DFT results

According to HSE06 hybrid DFT, Cs3CaTc2O8 in P-3m1 has a max abs(m) in Tc atomic spheres of 0.65 μ_B.

According to r2SCAN meta-GGA, Ca$_2$ZrF$_8$ in I$\bar{4}$2m (remark: signs depend on the cell's orientation) has a NLO coefficient d14 of 0.05 pm/V.

According to r2SCAN meta-GGA, Cs3Ca2HgF9 in P-3m1 has a principal EFG component V$_{zz}$ at the Ca site of 0.073 ×10²¹ V/m², a Ca quadrupolar asymmetry parameter η$_Q$ of 0.00, an absolute value of eQV_zz/h at the calcium nucleus of 0.072 MHz and a highest-frequency Ca NQR line of 0.015 MHz.

At the r2SCAN meta-GGA level, calcium indium sulfide (CaIn$_2$S$_4$) in Cccm (remark: without LO-TO splitting) shows a highest phonon wavenumber at q = 0 (without LO–TO splitting) of 376 1/cm.

At the GGA-PBEsol level, TaRh in P4/mmm shows a unit cell dimension a of 2.834 Å, a lattice parameter c of 3.826 Å, a density of 15.34 g cm⁻³, an average distance from each atom to its closest neighbor of 2.771 Å and a shortest interatomic distance involving Rh of 2.771 Å.

According to r²SCAN+rVV10, Pb$_2$In$_3$PaTe$_6$ in C2/m has an atomic volume of 34.3 Å³/atom.

According to r2SCAN meta-GGA, Co2B in I4/mcm (at 5 GPa) has a density of states within about 0.2 eV of the Fermi energy of 0.489 states/eV per atom, a spin polarisation near the Fermi level of -51.13 % and a largest on-site spin moment of 1.420 μ_B. As measured, Co2B (I4/mcm) at ambient pressure has an ordered moment of 0.81 μB (single crystal, for Co, magnetometry).

According to r2SCAN meta-GGA, CsK$_2$OsO$_4$ in I$\bar{4}$m2 has a 2p-projected electron count per O site in the occupied bands of 4.9 and a band center ε_2p − E$_{VBM}$ of occupied O states of -3.70 eV.